DFT results

With DFT (PBEsol), we obtain for KLaS2 (space group R-3m) a softest optical mode frequency at q = 0 (negative if unstable) of 94.92 cm-1, a mean linear thermal expansivity at room temperature of 15.76 ppm/°C, a Grüneisen γ(300 K) of 1.343, a heat capacity at room temperature under constant pressure of 96.56 J/(mol K) and a third-law entropy at 298.15 K of 140.48 J/(mol K). Calculations on Ag1 Ba1 Sb1 (space group P63/mmc) with DFT (PBEsol) yield a softest optical mode frequency at q = 0 (negative if unstable) of 53.93 cm-1, a mean linear thermal expansivity at room temperature of 14.07 ppm/°C, a linear thermal expansion coefficient perpendicular to the c axis at room temperature of 13.09 ppm/°C, a linear thermal expansivity along c at room temperature of 16.04 ppm/°C, a Grüneisen γ(300 K) of 1.343 and a heat capacity at room temperature under constant pressure of 74.70 J/(mol K). Calculations on Ga1 Hf1 Ni2 (space group Fm-3m) with DFT (PBEsol) yield a softest optical mode frequency at q = 0 (negative if unstable) of 118.8 cm-1, a mean linear thermal expansivity at room temperature of 11.90 ppm/°C, a Grüneisen γ(300 K) of 2.133, a heat capacity at room temperature under constant pressure of 99.48 J/(mol K) and a third-law entropy at 298.15 K of 146.80 J/(mol K). Calculations on Co2 Si2 Zr1 (space group I4/mmm) with PET-OMAD-S (machine-learned potential) yield a softest optical mode frequency at q = 0 (negative if unstable) of 171.1 cm-1, a mean linear thermal expansivity at room temperature of 8.154 ppm/°C, a Grüneisen γ(300 K) of 1.660, a heat capacity at room temperature under constant pressure of 107.35 J/(mol K) and a third-law entropy at 298.15 K of 113.70 J/(mol K). With PET-OMAD-S (machine-learned potential), we obtain for Al2 N1 P1 (space group P3m1) a softest optical mode frequency at q = 0 (negative if unstable) of 144.8 cm-1, a mean linear thermal expansivity at room temperature of 4.936 ppm/°C, a linear thermal expansion coefficient perpendicular to the c axis at room temperature of 10.37 ppm/°C, a linear thermal expansivity along c at room temperature of -5.926 ppm/°C, a Grüneisen γ(300 K) of 0.777 and a heat capacity at room temperature under constant pressure of 76.60 J/(mol K). With DFT (PBEsol), we obtain for tetragonal BaMoO4 a softest optical mode frequency at q = 0 (negative if unstable) of 74.27 cm-1, a mean linear thermal expansivity at room temperature of 12.44 ppm/°C, a Grüneisen γ(300 K) of 1.193, a heat capacity at room temperature under constant pressure of 118.20 J/(mol K) and a third-law entropy at 298.15 K of 151.02 J/(mol K). In the lab, it shows a linear thermal expansion coefficient of 8.53 10⁻⁶/K (powder, 298 to 1273 K, high-temperature X-ray diffraction), a heat capacity of 118.4 J/(mol K) (298.15 K, low-temperature calorimetry) and a standard entropy of 144.3 J/(mol K) (298 K). With DFT (PBEsol), we obtain for Ba1 H2 (space group Fm-3m) a softest optical mode frequency at q = 0 (negative if unstable) of 543.0 cm-1, a mean linear thermal expansivity at room temperature of 11.20 ppm/°C, a Grüneisen γ(300 K) of 0.823, a heat capacity at room temperature under constant pressure of 46.56 J/(mol K) and a third-law entropy at 298.15 K of 58.83 J/(mol K). In experiments on Ba1 H2 (Pnma), the heat capacity is 46 J/(mol K) (298 K). In experiments on Ba1 H2 (orthorhombic, Pnma), the standard entropy is 63 J/(mol K). Calculations on Be1 Se3 Zn2 (space group I-4m2) with PET-OMAD-S (machine-learned potential) yield a softest optical mode frequency at q = 0 (negative if unstable) of 65.15 cm-1, a mean linear thermal expansivity at room temperature of 7.660 ppm/°C, a Grüneisen γ(300 K) of 0.839, a heat capacity at room temperature under constant pressure of 136.20 J/(mol K) and a third-law entropy at 298.15 K of 189.60 J/(mol K).